Calculated properties

Formula, Space group, Case, Functional, Remark, Result, measured
sodium praseodymium oxide NaPrO2, "I4_1/amd, tetragonal", vacant O site, r²SCAN with HSE06 band edges, further charges may be stable, "E_ZPL (electron capture, initial charge +2) 2.38 eV; Franck–Condon relaxation energy on electron trapping by the +2 charge state 0.86 eV; average vibrational quantum for electron capture by a centre of charge +2 45 meV; lower-bound estimate of the Huang–Rhys parameter S for electron trapping in charge state +2 19.2; classical barrier for nonradiative electron capture in the +2 charge state 0.68 eV; PL band maximum ħω_max for radiative capture of a CBM electron in charge state +2 1.52 eV", -
wurtzite aluminum nitride, "P6_3mc, hexagonal", substitutional Mg impurity at the Al site next to a substitutional Ca impurity at the Al site, HSE06, -, "Eb ((Ca_Al-Mg_Al)[+] formed from Ca_Al[+] + Mg_Al[0], > 0 is attractive) 0.43 eV; Eb ((Ca_Al-Mg_Al)[0] formed from Ca_Al[0] + Mg_Al[0], > 0 is attractive) 0.53 eV; Eb ((Ca_Al-Mg_Al)[−] formed from Ca_Al[0] + Mg_Al[−], > 0 is attractive) 0.29 eV; Eb ((Ca_Al-Mg_Al)[2−] formed from Ca_Al[−] + Mg_Al[−], > 0 is attractive) -0.60 eV", -
Sc2RuIr intermetallic, "Fm-3m, cubic", -, r2SCAN, -, B0 168 GPa, -
calcium lanthanum telluride CaLa4Te5, "I4/m, tetragonal", -, HSE06, -, calculated band gap Eg 0.00 eV, -
aluminum selenide Al2Se5, "C2/m, monoclinic", -, r²SCAN+rVV10, -, exfoliation energy normalised by in-plane area 16.2 meV Å⁻²; E_exf per atom 64 meV/atom; exfoliation energy relative to a lower-energy bulk stacking 16.4 meV Å⁻²; ionization potential (IP) of the isolated layer 5.71 eV, -
cadmium zinc sulfide CdZn3S4, "P-43m, cubic", antisite S on the Cd sublattice, DD-RSH-CAM, -, (+/0) charge transition level above the VBM 1.24 eV; (+/0) charge transition level below the CBM 2.37 eV; (0/−) charge transition level above the VBM 2.43 eV; (0/−) charge transition level below the CBM 1.17 eV; (−/2−) charge transition level above the VBM 2.45 eV; (−/2−) charge transition level below the CBM 1.15 eV, -
Na2Pt3In intermetallic, "R-3m, rhombohedral", -, r2SCAN, -, main component Vzz of the EFG tensor at Na -0.16 ×10²¹ V/m²; EFG asymmetry parameter η at the Na site 0.00; Na quadrupolar coupling constant CQ (absolute value) 0.410 MHz; highest nuclear quadrupole resonance frequency of sodium 0.205 MHz; main component Vzz of the EFG tensor at In -21.8 ×10²¹ V/m²; EFG asymmetry parameter η at the In site 0.00, -
Na3Ba3As2Bi, "P-62m, hexagonal", at p = 4.5 GPa, HSE06, -, calculated Eg (direct) 1.327 eV; directionally averaged hole effective mass (harmonic mean) 0.295 m₀, -
strontium palladium silicide Sr2Pd4Si3, "I-4m2, tetragonal", -, LDA, doubtful, DOS near EF (about ±0.2 eV) 0.679 states/eV per atom, -
Cs3Sr2PaSe6, C2/m, -, r²SCAN+rVV10, -, mean Bader effective charge QB of Cs 0.77 e; mean Bader effective charge QB of Sr 1.51 e; mean Bader effective charge QB of Pa 2.21 e; mean Bader effective charge QB of Se -1.26 e, -
zirconium tin oxide ZrSnO4, "I4_1/a, tetragonal", -, r2SCAN, elastically unstable, elastic stiffness C16 55.5 GPa, -
amorphous Si51H49 (mass density 1.983 g cm⁻³), -, -, r²SCAN+rVV10, a learned potential made the glass, modulus of elasticity in tension 65.608 GPa; average coordination number 3.996; mean nearest-neighbour bond distance 2.316 Å; formation energy per atom 0.189 eV atom⁻¹; p 5.408 GPa, -
Mg2ScWS6, R3, -, PET-OMAD-S (machine-learned potential), -, Hill shear modulus 37.00 GPa; modulus of elasticity (Hill average) 96.51 GPa; stiffness matrix element C11 126.2 GPa; stiffness matrix element C12 55.55 GPa; stiffness matrix element C13 63.58 GPa; stiffness matrix element C33 121.8 GPa, -
SrCdBi2 intermetallic, "I4/mmm, tetragonal", n-type carriers, HSE06+SOC, -, peak relaxation-time-normalized power factor at 300 K 73 ×10¹⁰ W/(m K² s); peak relaxation-time-normalized power factor at 600 K 100 ×10¹⁰ W/(m K² s); peak relaxation-time-normalized power factor at 900 K 100 ×10¹⁰ W/(m K² s), -
MnPt12Cu3 intermetallic, "P4/mmm, tetragonal", -, r2SCAN, -, free-carrier plasma frequency 5.51 eV; square root of the mean-square Fermi velocity 4.58 ×10⁵ m/s; ρ0 × λ 8.38 ×10⁻¹⁶ Ω m²; minimum unscreened plasma frequency 5.33 eV; maximum Drude plasma frequency 5.59 eV; electrical resistivity times electron mean free path (ρ·λ) for transport along the best axis 8.00 ×10⁻¹⁶ Ω m², -
BaSrPd2In4 intermetallic, "Amm2, orthorhombic", -, r2SCAN, -, unscreened Drude plasma frequency ħω_p 3.90 eV; smallest principal value of unscreened ħω_p 3.73 eV; lowest plasmon excitation energy 10.84 eV; −Re(ε)/Im(ε) at a wavelength of 633 nm 0.10; absorptance averaged over the solar spectrum in the opaque limit 41 %; T_lum (film thickness 10 nm) 29 %, -
CdHg2ZnSTe3, "Amm2, orthorhombic", -, PBEsol, -, transverse acoustic velocity vT in polycrystalline form 1.477 km s⁻¹; elastic Debye temperature θD 158.7 K, -
AsTe2, P21/c, -, r²SCAN+rVV10, -, mean atomic volume 31.3 Å^3/atom, -
copper gallium bromide CuGaBr4, "P-42c, tetragonal", -, r²SCAN+rVV10, -, DOS effective mass md* of the conduction band 0.41 m₀; conduction band effective density of states Nc at 300 K 6.5e+18 cm^-3; energy separation to the next conduction band 0.51 eV; effective mass of a hole (m*h) 5.5 m₀; hole density-of-states effective mass 5.3 m₀; effective valence band density of states (300 K) 3e+20 cm^-3, -
GaZrSbO6, "P4_2nm, tetragonal", -, r2SCAN, -, vib. free energy (50 K) 71 meV/atom; vib. free energy (100 K) 70 meV/atom; vib. free energy (200 K) 62 meV/atom; vib. free energy (298 K) 48 meV/atom; vib. free energy (600 K) -31 meV/atom; vib. free energy (1000 K) -192 meV/atom, -
zirconium silver germanide ZrAgGe2, "P4/nmm, tetragonal", -, r2SCAN, doubtful, DOS near EF (about ±0.2 eV) 0.435 states/eV per atom, -
NbMoN, P3m1, "Sn substituting for Nb, 1 in 9", r²SCAN-L, -, DOS near EF (about ±0.4 eV) 0.634 states/eV per atom, -
Heusler Co2MnSb, -, at p = 6 GPa, HSE06, -, minimum optical phonon frequency ω_min at the Γ point (imaginary modes negative) 207.8 cm^-1, -
brookite titanium dioxide, "Pbca, orthorhombic", -, HSE06, -, mean atomic volume 10.6 Å^3/atom, volume = 10.72 Å³/atom (diffraction)